HSE06 run on La2LuAlO6 (I4/m) finished: computed E_g^dir = 4.759 eV, median of the optical transition energies = 10.35 eV
r2SCAN run on InGaRhS4 (Imma) finished: N(E_F) = 0.27 per eV per atom
vdW-DF-cx run on geikielite (magnesium metatitanate) finished: rigidity modulus μ of the isotropic aggregate = 88.9 GPa, orientation-averaged Young's modulus = 227 GPa, isotropic Poisson ratio ν = 0.276, elastic tensor component C11 = 324 GPa, elastic tensor component C12 = 138 GPa, elastic tensor component C13 = 88.0 GPa
r2SCAN run on Y2Co3NiAs4 (P-4m2) finished: centroid of the occupied As 4s PDOS (E_F = 0) = -12.16 eV, number of 4p electrons per arsenic atom in filled states = 3.7, centroid of the occupied As 4p PDOS (E_F = 0) = -4.54 eV
r2SCAN+rVV10 run on C7H6N4 (P2_1/c) finished: electron effective mass in a direction tilted 5 degrees from the a axis = 3.6 mₑ, electron effective mass along the b axis = 4.4 mₑ, effective mass of electrons at an angle of 5° to the normal of the ab plane = 10 mₑ
r2SCAN+rVV10 run on AgCuHgSnTe4 (I-4), at 300 K finished: a-axis lattice thermal conductivity of a single 100 nm grain = 0.82 W/(m K), intragranular κ_lat along the b axis (grain size 100 nm) = 0.82 W/(m K), κ_L along c in a single 100 nm grain = 0.61 W/(m K)
r2SCAN+rVV10 run on Cs4CuSb2Br12 (C2/m), Mössbauer hyperfine parameters of 121Sb finished: Sb isomer shift relative to InSb = -7.28 mm/s, quadrupole coupling eQV_zz at the Sb site = 1.51 mm/s, electric field gradient V_zz at Sb = -3.44 ×10²¹ V/m², EFG asymmetry parameter η at the Sb site = 0.46
PBEsol run on Sc8Se7S5 (C2) finished: ρ_calc = 4.042 g/cm3, average nearest-neighbor distance ⟨d_NN⟩ = 2.586 Å, cell parameter a = 10.40 Å, lattice parameter b = 7.555 Å, length of lattice vector c = 12.33 Å, lattice angle β of the conventional cell = 114.6 degrees
r2SCAN run on La2Pd4AgP3 (P-4m2) finished: free-carrier plasma frequency = 3.43 eV, r.m.s. Fermi speed = 4.49 ×10⁵ m/s, product of electrical resistivity ρ and carrier mean free path λ = 20.0 ×10⁻¹⁶ Ω m², minimum plasma frequency = 2.38 eV, maximum plasma energy ħω_p = 3.85 eV, product of bulk resistivity and mean free path (ρ_0λ) along the optimal axis = 16.4 ×10⁻¹⁶ Ω m²
r2SCAN+rVV10 run on Bi2ZnF12 (P-1) finished: m_e* at 9° from the (010) plane normal = 0.79 mₑ, electron effective mass along an axis tilted 10 degrees from [10−1] = 0.84 mₑ, electron effective mass in a direction tilted 24 degrees from the a axis = 0.87 mₑ
r2SCAN+rVV10 run on rock-salt manganese(II) telluride finished: cell volume per atom = 24 Å3/atom; vs experimental value: volume = 26.73 Å³/atom (diffraction)
r2SCAN run on Y4FeAg (C2/c) finished: E_f = 0.0 eV atom⁻¹
r2SCAN run on Sc3ZrIr4 (R-3m) finished: imaginary part of the interband dielectric function at 3 eV = 8.4, imaginary part of the interband dielectric function at 5 eV = 17
r2SCAN run on KNaMg2P2 (P4mm), neutral V_P (site 2 of 2), 24-atom cell, from the pure elements finished: defect formation enthalpy ΔH_f = 4.1 eV
r2SCAN run on BaZnOSe (P6_3mc) finished: net magnetic moment μ = 0.0 μB/atom
r2SCAN with HSE06 band edges run on Cd2Si2AsP3 (C2), Al_Si finished: acceptor ionization energy (0/−) = 0.03 eV, (0/−) defect level below the bottom of the conduction band = 1.88 eV